{"formula": "CuIrO6Sr3", "sg": "C2/c, #15", "case": "at 600 K", "xc": "DFT (r2SCAN)", "lattice contribution to the thermal conductivity parallel to a [W/m-K]": 2.8, "lattice thermal conductivity along [010] [W/m-K]": 2.0, "κ_L along c [W/m-K]": 2.7}
{"formula": "HMoS", "sg": "P21/m, #11", "xc": "r2SCAN+rVV10", "partial DOS of Mo 4d states at E_F per eV and Mo atom": 0.74, "partial DOS of H 1s states at E_F per eV and H atom": 0.019, "partial DOS of S 3p states at E_F per eV and S atom": 0.13}
{"formula": "Cu2Y", "sg": "Imma, #74", "xc": "DFT (r2SCAN)", "mean linear thermal expansion coefficient at 300 K within the full quasi-harmonic approximation (r2SCAN) [×10⁻⁶ K⁻¹]": 17.7, "r²SCAN fraction of the positive part of CTE(300 K) compensated by modes with γ_i < 0 [%]": 0.00}
{"formula": "AlCaHSi", "sg": "P3m1, #156", "case": "at 600 K", "xc": "DFT (r2SCAN)", "median v_g of heat-carrying phonons [km/s]": 3.2}
{"formula": "Fm-3m PbS(110) on P-3m1 Mg3Sb2(10-11)", "xc": "r2SCAN+rVV10", "work of separation [J/m²]": 0.65, "closest atomic contact across the interface [angstrom]": 2.44}
{"formula": "CrO4Zr", "sg": "P2/c, #13", "xc": "r2SCAN+U", "effective hole mass along a direction 21° from the a axis [mₑ]": 1.3, "m_h* at 19° from [101] [mₑ]": 4.8}
{"formula": "Ni(111) on Pb-ended PbTiO3(100) (tetragonal perovskite structure)", "xc": "r2SCAN+rVV10 with HSE06 band edges", "φ_Bn [eV]": 1.24}
{"formula": "Cl6InNaTl", "sg": "P-31c, #163", "xc": "r2SCAN+rVV10", "total magnetic moment per atom [μB/atom]": 0.0}
{"formula": "Co2O6RaSr", "sg": "Amm2, #38", "xc": "r2SCAN+U", "DOS effective mass m_d* of the conduction band [mₑ]": 19, "N_c at 300 K [cm⁻³]": 2.1e+21, "energy offset of the next same-spin conduction band [eV]": 0.00, "effective hole mass [mₑ]": 2.0, "m_dh* [mₑ]": 2.6, "effective density of states at the valence band edge at 300 K [cm⁻³]": 1e+20}
{"formula": "Ge2Te3", "sg": "P-31m, #162", "xc": "Boltzmann equation in the hybrid HSE06+D3", "remark": "relaxed again to a c axis 8% shorter than its try's", "off-diagonal fraction κ_OD/κ_L at 300 K from phonon Boltzmann transport at the HSE06 level [%]": 6.70, "mean relative phonon linewidth at 300 K (BTE, HSE06) [%]": 2.27}
{"formula": "MoTi2", "sg": "I4/mmm, #139", "xc": "DFT (r2SCAN)", "magnetic moment on the titanium atom [μ_B]": 0.36, "magnetic moment on the molybdenum atom [μ_B]": -0.15}
{"formula": "Cd4S2SeTe", "sg": "I-42m, #121", "case": "N_Te center", "xc": "hybrid DFT (HSE06)", "remark": "further charges may be stable", "ε(1+/1-) − E_v [eV]": 0.10, "E_c − ε(1+/1-) [eV]": 1.49}
{"formula": "C6H5AlO6P2", "sg": "P21/c, #14", "xc": "r2SCAN+rVV10", "V/N [A^3/atom]": 10, "expt.": "volume = 10.54 Å³/atom (295 K, diffraction)"}
{"formula": "F2O6RhS2", "sg": "P-1, #2", "xc": "r2SCAN+rVV10", "ω_max [1/cm]": 1351, "highest longitudinal-optic mode frequency at the Brillouin zone centre [1/cm]": 1351, "mean vibrational frequency [1/cm]": 489, "Θ_D from the first moment of the phonon DOS [K]": 939, "largest phonon band gap [1/cm]": 189, "zero-point energy (ZPE) [meV per atom]": 91.0}
{"formula": "Ga3PdU2(11-20) surface", "sg": "P63/mmc, #194", "xc": "DFT (r2SCAN)", "E_vac − E_F [eV]": 4.1}
{"formula": "La2Ni4Sb3Sn", "sg": "P-4m2, #115", "xc": "DFT (r2SCAN)", "unscreened plasma energy of the conduction electrons [eV]": 3.99, "smallest principal value of unscreened ħω_p [eV]": 3.30, "energy of the lowest plasmon mode [eV]": 14.81, "solar-weighted absorptance of an optically thick sample [%]": 48, "luminous transmittance T_lum for a 10 nm thin film [%]": 32, "bandwidth of hyperbolic dispersion [eV]": 0.00}